{"formula": "Zn₄Ru₂Y₃", "sg": "C2/m", "case": "biaxial ε∥ = +3%, (001) plane", "xc": "HSE06 hybrid DFT", "calculated band gap [eV]": 0.0}
{"formula": "Ga₃Pt₅Sr", "sg": "Cmcm", "xc": "r2SCAN meta-GGA", "resistivity times mean free path along worst axis [×10⁻¹⁶ Ω m²]": 29.5}
{"formula": "SnRa₂Te₂S₂", "sg": "P2₁/m", "xc": "r2SCAN+rVV10", "volume [Å³/atom]": 35}
{"formula": "GaCuK₂As₂", "sg": "Ibam", "xc": "DD-r2SCANH with spin-orbit coupling", "calculated band gap [eV]": 1.6}
{"formula": "Ca5(PO4)3Cl", "sg": "P63/m", "xc": "r2SCAN meta-GGA", "energy above hull [meV/atom]": 0.0, "cohesive energy [eV/atom]": 5.81, "density [g/cm³]": 3.17, "experiment": "density = 3.178 g/cm³ (chlorapatite, 298 K, X-ray diffraction)"}
{"formula": "zircon-type YAsO4", "sg": "I41/amd", "xc": "r2SCAN meta-GGA", "density [g/cm³]": 4.81, "energy above competing phases [meV/atom]": -188, "cohesive energy [eV/atom]": 5.65, "experiment": "density = 4.866 g/cm³ (chernovite, single crystal, calculated from X-ray cell)"}
{"formula": "Ga₄NAs₃", "sg": "Pmm2", "xc": "GFN1-xTB (tight binding)", "lowest optical phonon at the zone centre (negative if imaginary) [cm⁻¹]": 57.18}
{"formula": "CaS₃ (calcium trisulfide)", "sg": "Aea2", "xc": "BEEF-vdW", "electron effective mass [m_e]": 0.75}
{"formula": "Ga₁₂InMg₃", "sg": "P4/mmm", "xc": "r2SCAN meta-GGA", "density [g/cm³]": 5.78}
{"formula": "MoNbS₄", "sg": "Pm", "xc": "rev-vdW-DF2", "formation energy [eV/atom]": -1.0}
{"formula": "Cd₂Li₂TeO₆", "sg": "C2/m", "xc": "r2SCAN meta-GGA", "mean Bader charge (Li) [e]": 0.91, "mean Bader charge (Cd) [e]": 1.31, "mean Bader charge (Te) [e]": 3.33, "mean Bader charge (O) [e]": -1.29}
{"formula": "Rh2MnSb", "sg": "I4/mmm", "xc": "r2SCAN meta-GGA", "absorption of a small sphere in water (400 to 700 nm) [μm²/μm³]": 14, "absorption of a small sphere in water (700 to 1350 nm) [μm²/μm³]": 5.9}
{"formula": "Ti2PS2", "sg": "R-3m", "xc": "r2SCAN+rVV10", "shear modulus [GPa]": 35.2, "Young's modulus [GPa]": 87.3, "Poisson ratio": 0.24, "density [g/cm³]": 3.57, "hydrostatic bulk modulus [GPa]": 48.2, "universal anisotropy index": 2.8}
{"formula": "AlGaPtRh", "sg": "P4mm", "xc": "r2SCAN meta-GGA", "field gradient Vzz (Al) [×10²¹ V/m²]": 0.67, "field gradient's asymmetry (Al)": 0.00, "quadrupole coupling size (Al) [MHz]": 2.36, "highest NQR line (Al) [MHz]": 0.708}
{"formula": "Ba2HoGaSe5", "sg": "Cmc21", "case": "elements: metals", "xc": "HSE06 hybrid DFT", "energy of the cheapest swap of two unlike atoms [eV]": 1.38}
{"formula": "Ag2CdSiS3Te", "sg": "Pm", "xc": "r2SCAN0", "calculated band gap [eV]": 2.4}
{"formula": "Au₅Ta", "sg": "C2/m", "case": "under 6 GPa", "xc": "r2SCAN meta-GGA", "calculated band gap [eV]": 0.0}
{"formula": "Ag₃AsF₆I₂", "sg": "C2/m", "xc": "r2SCAN+rVV10", "electron mass (at 36° from the normal to the ab plane) [m_e]": 0.36, "electron mass (along b) [m_e]": 0.38, "electron mass (at 17° from [10−1]) [m_e]": 0.46}
{"formula": "TiGa₂Ba₄TeO₁₂", "sg": "C2/m", "case": "ion: Mn4+", "xc": "a hybrid's calculation of manganese's light (HSE06 ΔSCF on r2SCAN+U's structure, scaled to measurement)", "energy of Mn⁴⁺'s ²E line [eV]": 1.77}
{"formula": "CoTe3", "sg": "P21/c", "xc": "r2SCAN meta-GGA", "volume [Å³/atom]": 25}
{"formula": "Ni₂PdFe₂Mn", "case": "(110)-oriented film, thickness ≈ 7 Å, indices referred to the ordered cell, Co substituted for the outermost Mn", "xc": "r2SCAN meta-GGA", "work function [eV]": 4.6}
{"formula": "Eu₂GeOsO₈", "sg": "C2", "case": "for T = 300 K", "xc": "r2SCAN meta-GGA", "median free path (heat carriers) [nm]": 26, "median speed (heat carriers) [km/s]": 2.5, "median lifetime (heat carriers) [ps]": 9.3}
{"formula": "BiLaRb₂Te₄", "sg": "P2/m", "case": "under 1 GPa", "xc": "r2SCAN meta-GGA", "hole mass (harmonic mean over directions) [m_e]": 0.597, "shear modulus (Hill average) [GPa]": 16.45, "Young's modulus (Hill average) [GPa]": 42.05, "Poisson's ratio (Hill average)": 0.278, "longitudinal speed of sound in a polycrystal [km/s]": 3.127}
{"formula": "Ta₂TiSi₂B₄", "sg": "Immm", "xc": "r2SCAN meta-GGA", "density [g/cm³]": 8.90, "energy above competing phases [meV/atom]": 48, "cohesive energy [eV/atom]": 6.81, "states at Fermi level [per eV per atom]": 0.14}
{"formula": "Zn₅Fe₄", "sg": "I4/mmm", "xc": "r2SCAN meta-GGA", "shear modulus [GPa]": 49.9, "Young's modulus [GPa]": 132, "Poisson ratio": 0.33, "density [g/cm³]": 7.92, "hydrostatic bulk modulus [GPa]": 126, "universal anisotropy index": 2.8}
{"formula": "Ag2CO3", "sg": "P21/m", "xc": "r2SCAN meta-GGA", "highest mode slope [cm-1/GPa]": 6.9, "highest mode Gruneisen parameter": 0.21, "least Gruneisen parameter of modes from 50 cm-1": -0.2, "bulk modulus [GPa]": 46}
{"formula": "MnNiCa₂O₆", "sg": "P312", "xc": "r2SCAN+U", "gap slope with pressure [meV/GPa]": 11.9, "calculated gap slope with log volume [eV]": -1.38, "calculated least direct gap slope with log volume [eV]": -1.08, "log moment slope with log volume": 0.21, "hydrostatic bulk modulus [GPa]": 116}
{"formula": "NiBa₂CsO₄", "sg": "P4/mbm", "xc": "r2SCAN+U", "remark": "the magnetic order is undecided", "magnetic moment [μB/atom]": 0.0}
{"formula": "RhMoP", "sg": "Pnma", "case": "P_{Rh}⁰, 24 atoms/cell", "xc": "r2SCAN meta-GGA", "mean outward shift of the defect site's first shell of neighbours [Å]": -0.046, "largest shift of a host atom [Å]": 0.352}
{"formula": "GaTlSSe", "sg": "P3m1", "case": "uniaxially strained by +1.5% along [1-100]", "xc": "PET-OMat-S+D3(BJ) (machine-learned potential)", "energy relative to the unstrained cell [meV/atom]": 0.988, "uniaxial stress, positive in tension [GPa]": 0.834}
{"formula": "C₅H₁₃ClN₂O", "sg": "P2₁", "xc": "r2SCAN+rVV10", "volume [Å³/atom]": 8}
{"formula": "AgZn2GaSe4", "sg": "I-42m", "xc": "self-consistent phonons (a learned potential corrected by r2SCAN, on DFT's structure as the potential relaxed it when warm)", "temperature from which it is stable by SCPH in a potential corrected to r2SCAN [K]": 0.0, "anharmonicity σ, without zero-point motion, at 300 K by SCPH in a potential corrected to r2SCAN": 0.26, "static frequency of the softest mode that doubles the cell at 300 K by SCPH in a potential corrected to r2SCAN [cm⁻¹]": 38, "static frequency of the lowest optical mode at Γ at 300 K by SCPH in a potential corrected to r2SCAN [cm⁻¹]": 44, "static frequency of the lowest optical mode at Γ, if it's polar, at 300 K by SCPH in a potential corrected to r2SCAN [cm⁻¹]": 44, "lowest static frequency in the superlattice at 300 K by SCPH in a potential corrected to r2SCAN [cm⁻¹]": 30}